LiSn2As2 [R-3m]
functional: vdW-DF2
energy of formation: -0.26 eV/atom

NiPd14In [Amm2]
functional: r2SCAN
energy of formation: -0.09 eV/atom

VCo3 [P63/mmc]
functional: PET-OMat (a learned potential that was trained on PBE), at its own relaxed structure and not DFT's
energy of formation: -0.18 eV/atom

ScHfIr2 [Cmmm]
functional: r2SCAN
energy of formation: -1.07 eV/atom

Cs3La2TbS6 [C2/m]
functional: r2SCAN+rVV10
energy of formation: -2.18 eV/atom

YScNb2O8 [P2]
functional: MACE-MPA-0 (machine-learned potential)
energy of formation: -3.21 eV/atom

Ca3Ag4Si3 [P21/c]
functional: r2SCAN
energy of formation: -0.37 eV/atom

MoWCo6 [Cmmm]
functional: PBEsol
energy of formation: -0.04 eV/atom

ScNiCu4 [F-43m]
functional: r2SCAN
energy of formation: -0.15 eV/atom

monoclinic Cu2GeS3
functional: HSE06
energy of formation: -0.44 eV/atom
experimental value: formation enthalpy = -213.7 kJ/mol (298 K, EMF)

Rb2Ni3RhF12 [R-3m]
functional: r2SCAN+U
energy of formation: -2.34 eV/atom

Sr2NpTe4 [Pbam]
functional: r2SCAN+rVV10
energy of formation: -1.56 eV/atom

CdSnSb2 [Amm2]
functional: PBEsol
energy of formation: 0.05 eV/atom

TlLiHgTe2 [I-4m2]
functional: MS0
energy of formation: -0.48 eV/atom

Th2C2Te [C2/c]
functional: r2SCAN
energy of formation: -0.92 eV/atom

HfCoNiZn [F-43m]
functional: r2SCAN
energy of formation: -0.35 eV/atom

cubic SnTe
functional: BLYP
energy of formation: -0.25 eV/atom
experimental value: formation enthalpy = -60.6 kJ/mol (at 298 K, by mass spectrometry of the vapour)

CoPt3Ti3Al [C222]
functional: OFR2
remark: doubtful: it includes the strain energy of another functional's geometry
energy of formation: -0.78 eV/atom

ScHf2Ru3 [P4/mmm]
functional: r2SCAN
energy of formation: -0.81 eV/atom

Tl2Rh2NpS6 [C2/m]
functional: r2SCAN
energy of formation: -0.93 eV/atom

C18H13Cl2N3OS [P-1]
functional: r2SCAN+rVV10
energy of formation: -0.02 eV/atom

Ti3Ta3Ir2 [R32]
functional: r2SCAN
energy of formation: -0.59 eV/atom

Fr2Mn2Br5Cl [Amm2]
functional: PBEsol
remark: not the ground state
energy of formation: -1.33 eV/atom

NbS2Cl2 [C2/m]
functional: HSE06
remark: it relaxed far from the starting structure
energy of formation: -1.18 eV/atom